Simulation summary

| formula | space group | system | method | remark | result | lab value |
|---|---|---|---|---|---|---|
| Cr on BeTe(110) | - | - | r2SCAN meta-GGA | - | interface energy per unit area 1.89 J/m^2 | - |
| barium hafnium sulfide (BaHf4S8) | R-3m | (0001) face, top layer a half-occupied layer of Ba, then 4 S | r²SCAN+rVV10 | - | electron work function 1.92 eV | - |
| amorphous Zr50La29Hf21 oxide | - | - | r²SCAN+rVV10 | a learned potential made the glass | density 6.555 g/cm^3; Young's modulus 117.830 GPa; average cation coordination number 6.646; average bond length 2.248 Å; formation energy -3.732 eV atom⁻¹ | - |
| chalcopyrite zinc tin arsenide | I-42d | - | HSE06 hybrid DFT | - | atomic volume 25.5 Å³/atom | volume 25.04 Å³/atom (diffraction) |
| ThAsS | P4/nmm | neutral As-site vacancy (V_{As}), 24-atom supercell | SG4 | doubtful | D(E) averaged from about 0.4 eV below to about 0.4 eV above EF 0.413 states/eV per atom | - |
| strontium palladium copper germanide (Sr2PdCu3Ge4) | P-4m2 | - | r2SCAN meta-GGA | - | optical reflectivity R at 450 nm 32 %; optical reflectivity R at 550 nm 65 %; optical reflectivity R at 633 nm 70 %; optical reflectivity R at 650 nm 71 % | - |
| Te8S | C2 | temperature: 900, bands: hse06, carriers: electrons, doping: 19 | r²SCAN's bands fitted to HSE06's (with spin-orbit coupling) | - | Eg used (HSE06+SOC) 1.10 eV | - |
| TaNi2TeSe | Pnma | - | r²SCAN+rVV10 | - | shear modulus μ 27.1 GPa; Young's modulus 69.9 GPa; Poisson's coefficient ν 0.29; density 9.08 g/cm^3; inverse volume compressibility 40.4 GPa; universal anisotropy 4.2 | - |